Computed values

C13H17BrN2O (P2_1) was studied in r2SCAN+rVV10, where its electron effective mass equals 4.50 m_e.

When BCrO3 (R-3c) is measured, the linear thermal expansion coefficient is 6 10⁻⁶/K (powder, 295 to 903 K, high-temperature X-ray diffraction). Within r2SCAN, quasi-harmonic to first order, BCrO3 (R-3c) is found to have a mean linear thermal expansion at 300 K by r2SCAN of 4.8 10⁻⁶/K, a mean linear thermal expansion from 300 to 1000 K by r2SCAN of 6.4 10⁻⁶/K, a mean Grüneisen parameter at 300 K by r2SCAN of 1.03 and a thermal pressure coefficient at 300 K by r2SCAN of 2.89 MPa/K.

BaYPt10 (Pmmm) was studied in DFT-r2SCAN, where its interband ε2 (3 eV) equals 12 and its interband ε2 (5 eV) equals 6.3.

Nd(HSeO3)(SeO3)·2H2O (P2_12_12_1) was studied in r2SCAN+rVV10, where its mean Bader basin volume (Nd) equals 16.1 Å³, its mean Bader basin volume (H) equals 1.9 Å³, its mean Bader basin volume (Se) equals 16.2 Å³ and its mean Bader basin volume (O) equals 16.2 Å³.

GeHgNa2Se4 (I-4) was studied in DFT-HSE06, where its computed least direct gap equals 2.15 eV.

Within PET-OMat-S (machine-learned potential), AuGa2Pd2 (P4/mbm) is found to have a shear modulus (Hill average) of 33.81 GPa, a Young's modulus (Hill average) of 93.38 GPa, an elastic constant C11 of 169.3 GPa, an elastic constant C12 of 107.4 GPa, an elastic constant C13 of 117.9 GPa and an elastic constant C33 of 152.7 GPa.

Li4CuZnGa2 (P-4m2) was studied in DFT-r2SCAN, where its formation energy equals -0.29 eV/atom.

TiPd8Sb2 (C2/m) was studied in DFT-r2SCAN, where its colour CIELAB (L*) equals 82, its colour CIELAB (a*) equals 0.00, its colour CIELAB (b*) equals 1 and its colour CIELAB (C*) equals 1.

MgCd3STe3 (P3m1) was studied in DFT (LDA), where its hole mass (harmonic mean over directions) equals 0.192 m_e.

Within DFT-PBEsol, Ag2NiSn2 (P-6m2) (remark: without LO-TO splitting) is found to have a highest zone-center phonon of 205 cm-1.

Within DFT-HSE06, S vacancy in Cd4TeSeS2 (I-42m) (remark: further charges may be stable) is found to have a transition level above valence band (+2/0) of 1.22 eV and a transition level below conduction band (+2/0) of 0.37 eV.

Ba3O8Ta2 (R-3m) was studied in DFT-HSE06, where its computed band gap equals 6.06 eV.

An In substitutional on Si in KLaSe4Si (P2_1) (on 1 of 4 sublattice sites) was studied in SG4, where its substitution energy equals 1.42 eV.

Within DFT-r2SCAN, GeN5NbTb2 (Cmc2_1) is found to have a hole mass (along c) of 0.66 m_e, a hole mass (along a) of 0.83 m_e and a hole mass (along b) of 1.8 m_e.

Lu2Ge2O7 (C2/m) was studied in DFT-r2SCAN, where its mean Bader basin volume (Lu) equals 12.6 Å³, its mean Bader basin volume (Ge) equals 7.3 Å³ and its mean Bader basin volume (O) equals 15.6 Å³.

Al4Au2Ba3 (C2/m) was studied in DFT-r2SCAN, where its states at Fermi level with spin-orbit coupling equals 0.62 per eV per atom.

Within a dielectric-dependent hybrid + SOC, SrTi0.25Ge0.75O3/AgNbO3 on SrTi0.25Ge0.75O3(001) (remark: this method failed a lab check: barrier for electrons) is found to have an electron barrier from the first layer into the second of -1.499 eV.

Within DFT-r2SCAN, BCo2Ga2La (P4/mmm) (+2.25% shear deformation between [100] and [001]) is found to have a mean distance to the nearest neighbour of 2.283 Å, a shortest distance from Co to its first shell of neighbours of 2.004 Å and a longest distance from Co to its first shell of neighbours of 2.004 Å.

Within DFT-r2SCAN, MgPt2O6 (P-31m) is found to have an interband ε2 (0.5 eV) of 25, an interband ε2 (0.75 eV) of 14, an interband ε2 (1 eV) of 5.5, an interband ε2 (1.25 eV) of 1.4, an interband ε2 (1.5 eV) of 1.1 and an interband ε2 (2 eV) of 2.4.

ScZn6Zr3 (P2_1/m) was studied in DFT-r2SCAN, where its mean Bader charge (Sc) equals 1.43 e, its mean Bader charge (Zr) equals 1.12 e and its mean Bader charge (Zn) equals -0.80 e.

Within r2SCAN+rVV10 shifted to the HSE06 gap, La3NpS8Tl4 (R-3m) is found to have a refractive index at 589 nm (across c) of 2.77 and a refractive index at 589 nm (along c) of 2.64.

Within DFT-r2SCAN, RhIrPdPt (R3m) is found to have a states at the Fermi level per eV per atom of its element (Rh 4d) of 1.52, a states at the Fermi level per eV per atom of its element (Ir 5d) of 1.19, a states at the Fermi level per eV per atom of its element (Pd 4d) of 1.05 and a states at the Fermi level per eV per atom of its element (Pt 5d) of 1.13.

HgPbSe2 (Pnma) was studied in PET-OMAD-S (machine-learned potential), where its formation energy equals -0.33 eV/atom.

Within DFT-r2SCAN, Cu2HfMg (Fm-3m) is found to have a colour CIELAB (L*) of 69, a colour CIELAB (a*) of 9, a colour CIELAB (b*) of -2 and a colour CIELAB (C*) of 9.

Within r2SCAN+rVV10, TiC(100)/In4Sn3O12(01-1) is found to have a shortest distance across of 1.41 Å and an interface dipole of -0.35 eV.

Within DFT-r2SCAN, BiGa4Pd15 (P4/mmm) is found to have a mean interband ε2 from 800 to 2500 nm of 37.

Within DFT-HSE06, FeTh2S5 (C2/c) is found to have a computed least direct gap of 2.59 eV and a computed band gap with spin-orbit coupling of 2.53 eV.

Au2MgMnN2Ni4 (I4/mmm) ((100) plane strained biaxially by -2%) was studied in HSE03 (remark: not the ground state; doubtful), where its volume equals 11.8 Å³/atom.

Within PBEsol+DMFT at 600 K with a fixed double counting, paramagnetic, CoGa4Pd7 (Pm) (double counting: fixed, bands: pbesol, kelvin: 600) is found to have a paramagnet's gap by DMFT of 0.0 eV, a mass enhancement by DMFT of 1.72, an electronic heat capacity coefficient γ by DMFT, per formula unit of 17.8 mJ/(mol K²), a paramagnet's largest lasting local moment along one axis by DMFT of 0.87 μB and a largest instantaneous local moment along one axis by DMFT of 1.61 μB.

Within HSE06 + SOC, n-type conduction in Ca2O4Pt (Pbam) is found to have a Seebeck coefficient at 900 K (doping 1e+18 per cm³) of -770 μV/K, a Seebeck coefficient at 900 K (doping 1e+19 per cm³) of -572 μV/K, a Seebeck coefficient at 900 K (doping 1e+20 per cm³) of -374 μV/K and a Seebeck coefficient at 900 K (doping 1e+21 per cm³) of -180 μV/K.

Within r2SCAN+U, RbCe2O4 (Cmcm) is found to have a site moments (Ce) of 0.48 μB.

Within B3LYP, Al2As5GaIn2 (I-4m2) is found to have a computed band gap of 1.61 eV.